Calculated properties

1. Ni3V2O8 (nickel vanadium oxide) (space group Cmce): r2SCAN+U volume 10.7 A^3/atom; vs expt.: volume = 10.74 Å³/atom (diffraction)